Values from experiment

composition & method & volume of the unit cell \\
\hline
Ir2Y (C15 Cu2Mg type, Fd-3m, 24 atoms per cell) & experiment & 425.9 Å³, or 17.75 Å³ per atom \\
Al2SiO5 (P-1, 32 atoms per cell, diffraction) & experiment & 293.3 Å³, or 9.17 Å³ per atom \\
KVOPO4 (Pna21, 64 atoms per cell, 10 K, Pna21 setting, neutron powder diffraction) & experiment & 851.5 Å³, or 13.30 Å³ per atom \\
IrPSe (pyrite type, P213, Z = 4, 298 K, ordered) & experiment & 194.9 Å³, or 16.24 Å³ per atom \\
Na4Ge2Te5 (P-1, 22 atoms per cell, diffraction) & experiment & 685.9 Å³, or 31.18 Å³ per atom \\
BeTe (zincblende, F-43m, 8 atoms per cell) & experiment & 175.6 Å³, or 21.95 Å³ per atom \\
YbAgSn (P-6m2, Z = 3, X-ray diffraction) & experiment & 216.2 Å³, or 24.03 Å³ per atom \\
RbIO4 (tetragonal H0_4, I41/a, Z = 4) & experiment & 457.6 Å³, or 19.07 Å³ per atom \\